Computed values

pyrochlore Y2Ti2O7 in Fd-3m
functional: HSEsol
bulk elastic modulus: 218 GPa
lab value: bulk modulus = 204 GPa (high-pressure X-ray diffraction)

ReW₃O₁₂ in Im3̄m, cubic
functional: DFT (PBEsol)
bulk elastic modulus: 251 GPa

RbNaRuF₆ in P312, trigonal
functional: DFT (PBEsol)
bulk elastic modulus: 22 GPa

Ti₂Ni₉Si in P4/mmm, tetragonal
functional: DFT (r2SCAN)
bulk elastic modulus: 222 GPa

YRh₂Si in P6₃/mmc, hexagonal
functional: DFT (r2SCAN)
bulk elastic modulus: 168 GPa

Cs₂ReCl₆ (cesium hexachlororhenate(IV)) in Fm3̄m, cubic
functional: r2SCAN+rVV10
bulk elastic modulus: 16 GPa

Li₈Hf₁₆N₂₁ in C2/m, monoclinic
functional: DFT (r2SCAN)
bulk elastic modulus: 204 GPa

chalcopyrite zinc tin diphosphide in I4̄2d, tetragonal
functional: DFT (r2SCAN)
bulk elastic modulus: 74 GPa
lab value: bulk modulus = 69.4 GPa (chalcopyrite, 298 K)

TaCuAl in Amm2, orthorhombic
functional: DFT (r2SCAN)
bulk elastic modulus: 184 GPa

V₄Si₂C in Pbam, orthorhombic
functional: DFT (r2SCAN)
bulk elastic modulus: 207 GPa

TaNbW in Fmm2, orthorhombic
functional: DFT (r2SCAN)
bulk elastic modulus: 223 GPa

PtNi4 in Immm
functional: MACE-MPA-0 (machine-learned potential)
bulk elastic modulus: 216 GPa

Ca2NiRh2 in Immm
functional: DFT (r2SCAN)
bulk elastic modulus: 90 GPa

Zr₂PdGa₃ in P6₃/mmc, hexagonal
functional: DFT (r2SCAN)
bulk elastic modulus: 135 GPa

Sc₂GeCl₂ in R3̄m, rhombohedral
functional: r2SCAN+D4
bulk elastic modulus: 30 GPa

K₂Li₂HfSe₄ in C2/m, monoclinic
functional: DFT (r2SCAN)
bulk elastic modulus: 34 GPa

Li2SrSiO4 in P3121
functional: DFT (r2SCAN)
bulk elastic modulus: 96 GPa

Sr₃PdGa₁₀O₂₀ in C2/m, monoclinic
functional: DFT (r2SCAN)
bulk elastic modulus: 109 GPa

spodumene (LiAlSi₂O₆)
functional: DFT (PBEsol)
bulk elastic modulus: 138 GPa
lab value: bulk modulus = 123.5 GPa (spodumene, single crystal, 298 K, adiabatic)

HfTaSi in P6̄2m, hexagonal
functional: PET-OMat-S (machine-learned potential)
bulk elastic modulus: 170 GPa

LaCo2As2 in I4/mmm
functional: DFT (PBEsol)
bulk elastic modulus: 111 GPa

Ba₂CuO₄ in I4/mmm, tetragonal
functional: r2SCAN+rVV10
bulk elastic modulus: 106 GPa

Cu₂ScTe₃ in C2/m, monoclinic
functional: r2SCAN+rVV10
bulk elastic modulus: 44 GPa

ScNiC₂ in P4/nmm, tetragonal
functional: DFT (r2SCAN)
bulk elastic modulus: 197 GPa